Calculated properties

Calculations on Li$_2$Ag$_2$Al (space group R$\bar{3}$m) with r2SCAN yield a ρ of 5.43 g cm⁻³, an E$_{hull}$ (compound itself excluded from the hull) of 10 meV/atom, a cohesive energy per atom of 2.70 eV per atom and a D(E$_F$) of 0.34 per eV per atom. With HSE06, we obtain for Tl$_2$SrO$_2$ (space group P$\bar{3}$m1) a net spin moment of 0.00 μ_B/atom. Calculations on Ni$_5$Be$_4$P (space group C2/m) with r2SCAN yield a ΔE$_f$ of -0.43 eV per atom. Calculations on GaNbO$_4$ (gallium orthoniobate) (space group C2/m) (gap: G0W0) with the Bethe-Salpeter equation (on r2SCAN's bands, from G0W0's gap) yield a calculated energy of the lowest optically active exciton (with E$_g$ from G0W0) of 5.18 eV. Calculations on K$_2$HgSnSe$_4$ (space group I$\bar{4}$2m) with PBE yield a ρ of 4.88 g cm⁻³, an E$_{hull}$ (compound itself excluded from the hull) of -1 meV/atom and a cohesive energy per atom of 2.67 eV per atom. Experimentally, K2HgSnSe4 (tetragonal) has a density of 5.237 g/cm³ (203 K, X-ray density). Calculations on Mo3GaC (space group Pm-3m) with r2SCAN yield a shear modulus G of 100 GPa and a Young's modulus of 264 GPa. Calculations on TlBi$_2$BS$_5$ (space group P2$_1$/m) with HSE06 yield a calculated smallest direct gap of 1.98 eV. Calculations on Ga$_2$AlP$_3$ (space group Cm) with AM05 yield a reciprocal of the direction-averaged inverse hole effective mass of 0.296 m_e. With r2SCAN, of the electrons alone, at long wavelengths, we obtain for Li2ZnAl2O5 (space group P21) a refractive index of 1.705 and a linear birefringence of 0.029. With r2SCAN+rVV10, we obtain for K$_5$Pd$_2$As$_2$ (space group Cmcm) (wavelength: 633, thickness: 10) a b* value of -4, a chroma in the L*a*b* color space of 5, a total solar absorptance of a smooth, flat surface of 70 %, a visible light transmittance of a film 10 nm thick of 61 %, a hyperbolic window width ΔE of 0.48 eV and a ΔR between polarizations at 633 nm of 5 points. With PET-OMAD-S (machine-learned potential), we obtain for ScCu$_2$Ga (space group Fm$\bar{3}$m) (with the lattice vectors of ScNi$_2$Ga) a modulus of rigidity (Hill average) of 49.30 GPa, a polycrystalline Young's modulus (Hill) of 133.0 GPa, a second-order elastic constant C$_{11}$ of 177.4 GPa, a second-order elastic constant C$_{12}$ of 131.1 GPa, a second-order elastic constant C$_{44}$ of 81.21 GPa and a Voigt-Reuss-Hill Poisson ratio ν$_{VRH}$ of 0.349. With HSE06@PBE, we obtain for ilmenite-type magnesium metagermanate (space group R$\bar{3}$) (P = 12 GPa) a calculated direct gap E$_g$,dir of 6.418 eV. In experiments on MgGeO3 (Pbca) at ambient pressure, the optical gap is 5.68 eV (polycrystal, 295 K, diffuse reflectance). Calculations on α-Ta2C (space group P-3m1) (at 9 GPa) with r2SCAN yield a phonon-induced electrical resistivity parallel to the basal plane at 300 K of 13.66 uOhm cm, a phonon resistivity ρ$_{ph}$ parallel to c at T = 300 K of 10.89 uOhm cm, a λ$_e$-ph of 0.187 and an electron mean free path λ (300 K) of 19.37 nm. In experiments on Ta2C (P-3m1) at ambient pressure, the resistivity is 49 μΩ cm (293 K). With PBEsol, we obtain for RuNiSi$_2$ (space group P2$_1$) a lowest q = 0 optical phonon frequency ν$_{opt}$ (minus sign if imaginary) of 144.4 cm⁻¹. Calculations on Chevrel-phase GdMo$_6$S$_8$ with r2SCAN yield an incompressibility of 93 GPa. Calculations on CoNi$_{14}$In$_7$ (space group C2/m) (double counting: fixed, kelvin: 600) with PBEsol+DMFT at 600 K with a fixed double counting, paramagnetic yield a paramagnetic DMFT band gap of 0.0 eV, a m*/m$_{DFT}$ from DMFT of 2.1, a DMFT-calculated electronic heat capacity coefficient per f.u. of 123.4 mJ/(mol K²), a DMFT long-time local moment along one axis in the paramagnetic state, maximum over sites of 1.1 μ_B and a largest single-axis instantaneous local moment from dynamical mean-field theory of 1.63 μ_B. With HSE06, we obtain for TeO$_2$ (tellurium(IV) oxide) (space group P3$_1$21) a calculated smallest direct gap of 3.85 eV. When TeO2 (alpha-TeO2 (paratellurite), P41212) is measured, the smallest direct gap is 3.79 eV (powder, diffuse reflectance spectroscopy). With r2SCAN, we obtain for Li15Cu8Sn6 (space group R-3m) a minimum plasma energy over polarizations of 1.40 eV, a total solar absorptance of a smooth, flat surface of 40 %, a plasmonic FOM (−Re ε/Im ε) at 633 nm of 0.45, a power reflection coefficient at 633 nm of 53 %, a visible light transmittance of a film 10 nm thick of 44 % and a ΔR between polarizations at 633 nm of 0 points. With r2SCAN+rVV10, we obtain for InI (indium monoiodide) (space group Cmcm) a ρ of 5.58 g cm⁻³ and a cohesive energy per atom of 2.57 eV per atom. Measurements on InI (Cmcm) find a density of 5.32 g/cm³ (orthorhombic, 298 K) and a cohesive energy of 2.35 eV per atom. With optB86b-vdW, we obtain for Tl3GaS3 (space group C2/c) a ρ of 7.02 g cm⁻³ and an E$_{hull}$ (compound itself excluded from the hull) of 15 meV/atom. With r2SCAN, we obtain for Sc$_2$RhIn$_8$ (space group P4/mmm) an incompressibility of 75 GPa. With SevenNet-l3i5 (machine-learned potential), we obtain for KLiTa$_2$O$_6$ (space group R3) (-0.75% biaxial strain parallel to (0001)) an energy relative to the unstrained structure of 0.716 meV/atom and an average in-plane stress (tensile positive) of -1.171 GPa. With PBEsol, we obtain for K$_3$OI (space group Pm$\bar{3}$m) a lattice constant a of 5.268 angstrom, a ρ of 2.955 g cm⁻³ and an average nearest-neighbor distance of 2.852 angstrom. Experiment gives it a = 5.283 Å (diffraction structure determination). With PBE, we obtain for HfTaCN (space group P4/mmm) (with the lattice vectors of TiTaCN) a calculated band gap of 0.00 eV.